r2SCAN+rVV10 run on Rb₂ZnGeSe₄ (I-42m, no. 121), 300 K finished: median heat-carrier MFP = 12 nm, v_median of heat-carrying phonons = 1.7 km s⁻¹, median lifetime of heat-carrying phonons = 7.2 ps
HSE06+D3 run on SO₂ (P1, no. 1), under 1 GPa pressure finished: minimum optical phonon frequency ω_min at the Γ point (imaginary modes negative) = 56.48 cm^-1
DFT-r2SCAN run on CrCoP₂ (Pmn2₁, no. 31) finished: volume = 12.3 Å³ per atom
r2SCAN+rVV10 run on C₁₄H₁₅N₃S (P-1, no. 2) finished: convex hull distance ΔE_hull = 185 meV per atom, E_coh = 4.89 eV atom⁻¹, theoretical density = 1.36 g/cm³
r2SCAN+U+rVV10 run on K₂InTiI₆ (P1, no. 1) finished: effective mass of holes at an angle of 16° to [01−1] = 1.2 m_e, hole eff. mass (19° from bc-plane normal) = 2.5 m_e, effective mass of holes at an angle of 10° to [111] = 4.1 m_e
DFT-r2SCAN run on MgO (P6₃/m, no. 176) finished: volume = 14.2 Å³ per atom [experimental value: MgO (Fm-3m): volume = 9.31 Å³/atom (296 K, diffraction)]
DFT-r2SCAN run on MgAlGeN3 (Cc) finished: theoretical density = 4.07 g/cm³, E_hull (compound itself excluded from the hull) = 3 meV per atom, E_coh = 4.95 eV atom⁻¹
DFT-r2SCAN run on Sm (Fm-3m) finished: modulus of rigidity = 18.8 GPa, Young's modulus = 48.0 GPa, Poisson's coefficient ν = 0.28, theoretical density = 7.39 g/cm³, bulk modulus = 36.1 GPa, elastic anisotropy index Aᵁ = 1.4 [experimental value: Sm (R-3m): shear modulus = 19.5 GPa (CRC handbook value), density = 7.48 g/cm³ (293 K), bulk modulus = 36.3 GPa (polycrystal, 300 K); Sm (α, R-3m): Poisson's ratio = 0.274 (298 K); Sm (α-Sm, R-3m): Young's modulus = 49.7 GPa]